Os3IrGaSi3 (osmium iridium gallium silicide) (R3) by r2SCAN+rVV10 -> calculated smallest direct band-gap energy E_g,dir 0.38 eV
GdOCl (P4/nmm) by HSE06 -> calculated smallest direct band-gap energy E_g,dir 6.09 eV
CsNaPtCl6 (P312) by HSE06 -> calculated smallest direct band-gap energy E_g,dir 3.67 eV, calculated fundamental gap including spin–orbit effects 3.52 eV, calculated direct gap E_g,dir with spin-orbit coupling included 3.52 eV
Zn2AgBO4 (I-42m) by HSE06 -> calculated smallest direct band-gap energy E_g,dir 3.10 eV, calculated fundamental gap including spin–orbit effects 2.08 eV
scheelite-type VDyO4 by HSE06 (remark: 4f levels left out) -> calculated smallest direct band-gap energy E_g,dir 4.36 eV [experimental value: VDyO4 (I41/amd): band gap 3.65 eV (powder, diffuse reflectance)]
Rb3PaPu3S8 (rubidium protactinium plutonium sulfide) (R-3m) by r2SCAN+rVV10 -> calculated smallest direct band-gap energy E_g,dir 0.23 eV, calculated fundamental gap including spin–orbit effects 0.17 eV
K2RuBr2F4 (C2/m) by HSE06 -> calculated smallest direct band-gap energy E_g,dir 1.95 eV
wurtsalt ZrZnN2 (P3m1) by HSE06 -> calculated smallest direct band-gap energy E_g,dir 3.94 eV
Re6CsSe8I3 (P2_1/c) by HSE06 -> calculated smallest direct band-gap energy E_g,dir 2.00 eV
La2Si3O9 (P6_3/m) by HSE06 -> calculated smallest direct band-gap energy E_g,dir 6.32 eV
MgSi4C4 (R-3m) by HSEsol -> calculated smallest direct band-gap energy E_g,dir 4.19 eV, calculated density 3.19 g/cm^3, energy above the convex hull of competing phases 58 meV/atom
Cu3AsS2Se2 (I-42m), random-alloy phase by HSE06 -> calculated smallest direct band-gap energy E_g,dir 0.35 eV